First-principles data

r2SCAN+rVV10 run on GeTeSe4 (P21/c) finished: volume = 31.2 Å³/atom
r2SCAN+U run on V3P6O20 (C2221) finished: volume = 14.1 Å³/atom
r2SCAN+SOC run on Hg3ZnSe2Te2 (Pmm2) finished: volume = 30.3 Å³/atom
r²SCAN run on Y2NiAs2 (P63/mmc) finished: volume = 20.6 Å³/atom
r²SCAN run on La2YMnS5 (Cmc21) finished: volume = 22.7 Å³/atom
GAM run on Ge7Se6Te (C2/m) finished: volume = 27.6 Å³/atom
r2SCAN+rVV10 run on C13H18N2O5 (P21) finished: volume = 8.4 Å³/atom
PBEsol run on ZrCo3Ge2Si2 (Pm) finished: volume = 13.4 Å³/atom
LDA run on AgZnVO4 (I-4) finished: volume = 14.4 Å³/atom
r²SCAN run on Cu2Au8In (C2/m) finished: volume = 16.8 Å³/atom
r2SCAN+U+rVV10 run on NiMn2O6 (P-31m) finished: volume = 10.2 Å³/atom
mBEEF run on rhombohedral La2MnNiO6 (R-3) finished: volume = 11.6 Å³/atom
r2SCAN0 run on Cs15Ca16NiI16Br32 (Cm) finished: volume = 39.2 Å³/atom
r²SCAN run on ordered Ge0.125Si0.875 (P-43m) finished: volume = 20.4 Å³/atom
r²SCAN run on CsCuSe (Cmcm), uniaxial strain ε = -2.4% along [100] finished: volume = 36.3 Å³/atom
rVV10 run on fcc Ar (Fm-3m) finished: volume = 34.2 Å³/atom
PBEsol run on InGaMgO4 (R3m), (0001) plane strained biaxially by +0.8% finished: volume = 11.8 Å³/atom
PBEsol run on LaPd3B (Pm-3m) finished: volume = 16.4 Å³/atom; vs experimental value: volume 15.13 Å³/atom (diffraction)
r2SCAN+rVV10 run on VMo2Te6 (C2/m) finished: volume = 26.2 Å³/atom
mBEEF run on rhombohedral germanium(II) telluride, (0001) plane strained biaxially by +0.5% finished: volume = 26.5 Å³/atom; vs experimental value: unstrained GeTe (Fm-3m): volume 27.27 Å³/atom (diffraction)
rVV10 run on Cu2CrS4 (P-42m) finished: volume = 20.5 Å³/atom
r²SCAN run on TiNbMoAl2 (P-1), uniaxial strain ε = -1% along [001] finished: volume = 16.1 Å³/atom
r²SCAN run on ordered Zr0.25Ti0.75O2 (Pm), uniaxial strain ε = -1.2% along [010] finished: volume = 12.0 Å³/atom
HSE06+D3 run on Sb2Sc2Se3Te3 (R3m) finished: volume = 27.6 Å³/atom
r²SCAN run on BixSb1−xO2 (x = 0.5) (C2/c), random-alloy phase finished: volume = 13.6 Å³/atom
r2SCAN+rVV10 run on orthorhombic aluminium tungstate finished: volume = 15.1 Å³/atom
r²SCAN run on Zr4CoAl (P4/mcc), ISPIN = 1 finished: volume = 19.8 Å³/atom
LDA run on antiperovskite Li3SeH, (111) plane strained biaxially by +0.5% finished: volume = 11.4 Å³/atom
r2SCAN+D3(BJ) run on enargite-type copper(I) tetrathiophosphate finished: volume = 16.8 Å³/atom; vs experimental value: volume 17.52 Å³/atom (diffraction)
r2SCAN+rVV10 run on YSI (Pmmn) finished: volume = 34.0 Å³/atom
PBEsol run on ScRhTe (F-43m) finished: volume = 20.3 Å³/atom
r²SCAN run on Mg15Sn (P-6m2) finished: volume = 22.6 Å³/atom